Simulation summary

tetragonal Te in I4_1/acd, no. 142; PBE; density ρ: 6.25 g/cc; ΔE vs. competing phases: 84 meV/atom; energy of cohesion: 2.33 eV per atom; total DOS at the Fermi energy: 0.03 per eV per atom; vs experiment: Te (P3121): cohesive energy 2 eV per atom; Te (amorphous): density 6 g/cm³ (293 K)
YAuGe in P63mc; r2SCAN; density ρ: 9.48 g/cc; ΔE vs. competing phases: -101 meV/atom; energy of cohesion: 4.73 eV per atom; total DOS at the Fermi energy: 0.132 per eV per atom
Cs2Rb3AgAu4 in R-3m; HSE06; calculated E_gap: 0.00 eV
ω-Ti; r2SCAN; e-ph resistivity at room temperature (I ∥ ab): 58.26 micro-ohm cm; c-axis ρ_e-ph at room temperature: 54.91 micro-ohm cm; electron-phonon mass enhancement parameter λ: 0.367; mean free path l_e of conduction electrons at room temperature: 3.809 nm; vs experiment: Ti (P63/mmc): resistivity 45.35 μΩ cm (single crystal, in the basal plane, 273 K), electron–phonon coupling constant 0.38 (by McMillan's formula, from Tc and Debye temperature, mu* = 0.13); Ti (hexagonal, P63/mmc): resistivity 48 μΩ cm (single crystal, along c, 298 K)
monoclinic LiScBr4 (lithium scandium bromide) in P2/c, no. 13; DD-r²SCANH with spin-orbit coupling; calculated E_gap: 5.03 eV
cuprite-type Ag2O; PBEsol; softest optical mode frequency at q = 0 (negative if unstable): 37.58 cm^-1
monoclinic BiBrCl6 in C2, no. 5; DD-RSH-CAM with spin-orbit coupling; calculated E_gap: 3.75 eV
tetragonal Ca4LaMg4In intermetallic in P4/mmm, no. 123; PBE; atomic volume: 30.7 Å^3/atom
half-Heusler VCoGe; r2SCAN; magnetic moment: 0.00 μB per atom
tetragonal ordered Sc0.5Al0.5N in P4/nmm, no. 129, +1.6% isotropic strain within the (001) plane; HSE03; calculated minimum vertical band gap: 1.061 eV
elpasolite Cs2KAlF6 in Fm-3m; r2SCAN; formation energy from the elements: -3.46 eV per atom
TlInS2-II in R-3m, no. 166; PET-OMat-S (machine-learned potential); atomic volume: 24.9 Å^3/atom; vs experiment: volume 23.39 Å³/atom (diffraction)
tetragonal Li6InSb (lithium indium antimonide) in P4/mmm, no. 123; r2SCAN; atomic volume: 18.0 Å^3/atom
tetragonal Ba2CoTi2O7 (barium cobalt titanium oxide) in P-42_1m, no. 113; r²SCAN+U; calculated E_gap: 3.43 eV
YClF2 in Cmcm; r2SCAN; density ρ: 4.28 g/cc
YCoO3 in Pnma; r2SCAN; density ρ: 6.37 g/cc; ΔE vs. competing phases: -9 meV/atom